DFT results

NbIBr3 in P-1 by HSE06 → computed smallest direct band-gap energy Eg,dir 1.39 eV
rhombohedral praseodymium sesquioxide in R-3c, no. 167 by r2SCAN → crystallographic density Dx 6.39 g/cm3, E_hull (compound itself excluded from the hull) 48 meV per atom; vs measured: Pr2O3 (phase not stated): density = 7077 kg/m³
triclinic BaSr(TeO₃)₂ in P1, no. 1, no spin by r2SCAN → V/N 18.9 Å^3/atom
fluorite calcium fluoride, +1% biaxial strain in the (111) plane by PET-OMat-S (machine-learned potential) → isotropic average of the lattice thermal conductivity tensor at 300 K 5.908 W/m-K, κL perpendicular to c at 300 K 5.739 W/m-K, c-axis κ_lat at 300 K 6.245 W/m-K, direction-averaged lattice contribution to the thermal conductivity at 300 K with every element isotopically pure 5.925 W/m-K; vs measured: unstrained CaF2 (Fm-3m): thermal conductivity = 9.7 W/(m K) (Kodak Irtran 3), thermal conductivity = 10 W/(m K) (295 K), thermal conductivity = 9.71 W/(m K) (298 K)
cubic zirconium tungsten nitride ZrW₃N₄ in Pm-3m, no. 221 by PBEsol → ΔEf -0.41 eV per atom
elemental silver by PBE → DOS within ~0.4 eV of EF 0.277 states/eV per atom
tetragonal barium sulfide Ba₂S₃ in I4₁md, no. 109, +4.5% uniaxial strain along [001], other dimensions held by PBEsol → lowest ω_opt(Γ) (< 0 if imaginary) 27.88 cm⁻¹, mean high-frequency relative permittivity 5.468, directionally averaged long-wavelength refractive index 2.338
Gd3ZnAl in P42nm by PBE → V/N 26.1 Å^3/atom
arsenolite (tetraarsenic hexoxide) by HSE06 → computed Eg 5.40 eV; vs measured: band gap = 4.0 eV (senarmontite type)
Ti2InC in P63/mmc, +2% biaxial strain in the (0001) plane, other dimensions held by PBEsol → DOS within ~0.2 eV of EF 0.312 states/eV per atom, average in-plane normal stress (+ tensile, − compressive) 6.875 GPa
ThTaN3 in Imma by r2SCAN → crystallographic density Dx 11.54 g/cm3, atomisation energy per atom 7.32 eV per atom
monoclinic cadmium aluminum gallium sulfide Cd₂Al₃GaS₈ in C2, no. 5, +4.5% biaxial strain in the (010) plane by r2SCAN → V/N 23.3 Å^3/atom